Calculated properties

Compound; Symmetry; Case; Method; Remark; Result; experimental value
Sc4Hf5ZrCo4; P1; -; r²SCAN; -; calculated electronic band gap 0.00 eV; -
Rb3MnF7; No. 127; -; r2SCAN+U; -; bulk modulus B_0 30 GPa; -
Si2ZrTiO8; No. 44; -; HSE; -; "volumetric mass density 4.642 g/cm3; average nearest-neighbor distance 1.794 Å; unit cell dimension a 6.180 Å; b lattice parameter 6.382 Å; lattice constant c 5.864 Å; average of the 6 shortest interatomic distances from the Si site 1.825 Å"; -
perovskite GdTiO3; -; -; r²SCAN; -; net magnetic moment μ 1.20 μB per atom; saturation moment per atom 1.2 μB (single crystal, magnetometry)
Ca5Bi6NiO12Cl6; No. 6; -; r2SCAN+rVV10; -; "volumetric mass density 5.56 g/cm3; formation energy with respect to competing phases 54 meV/atom; E_coh per atom 4.53 eV per atom"; -
C3H6Cl6Si3; P-1; -; DD-RSH-CAM; -; calculated electronic band gap 8.81 eV; -
PrZn5; P6/mmm; -; r²SCAN; -; bulk modulus B_0 86 GPa; -
copper indium diselenide (CuInSe2); No. 156; -; r2SCAN+rVV10; -; "PDOS(E_F) of copper 3d orbitals per eV per atom of Cu 0.16; PDOS(E_F) of indium 5s orbitals per eV per atom of In 0.029; PDOS(E_F) of indium 5p orbitals per eV per atom of In 0.011; PDOS(E_F) of selenium 4p orbitals per eV per atom of Se 0.10"; -
TaCoB; No. 59; -; r²SCAN; -; "Ta 5d PDOS per atom integrated over occupied states 3.9; occupied Ta 5d band centre relative to E_F -3.41 eV; Co 3d PDOS per atom integrated over occupied states 7.8; occupied Co 3d band centre relative to E_F -2.57 eV; B 2p PDOS per atom integrated over occupied states 2.8; occupied B 2p band centre relative to E_F -3.98 eV"; -
Mg2GaSbN4; Pmn21; Mg on Ga's site; r2SCAN with HSE06 band edges; further charges may be stable; "N_unpaired (q = 0) 1; N_unpaired (q = -1) 0.00"; -
TiFeP; No. 189; -; r²SCAN; -; max. atomic-sphere spin moment m_s 1.93 Bohr magnetons; -
CsRbK2ZnSb2; No. 160; -; LDA; -; elastic Debye temperature θ_D 103.5 K; -
Co2AlGe; No. 225; -; r2SCAN, with independent particles; -; "film k at 248 nm 1.59; film refractive index at 248 nm 3.01"; -
CsLa2Y2Te5; No. 166; -; r2SCAN+rVV10; -; net magnetic moment μ 0.00 μB per atom; -
La4BiTe2S; No. 10; -; r2SCAN+rVV10; -; "zz component of the Bi electric-field-gradient tensor in its principal axis system 2.19 ×10²¹ V/m²; quadrupole asymmetry parameter for bismuth 0.01; magnitude of the Bi quadrupole coupling constant 22.3 MHz; position of the highest-frequency peak in the bismuth NQR spectrum 3.72 MHz; zz component of the S electric-field-gradient tensor in its principal axis system -0.59 ×10²¹ V/m²; quadrupole asymmetry parameter for sulfur 0.04"; -
Fe2Pt3Au; No. 123; -; r2SCAN + SOC; -; local orbital moment on Au for spin quantisation along the c axis 0.011 Bohr magnetons; -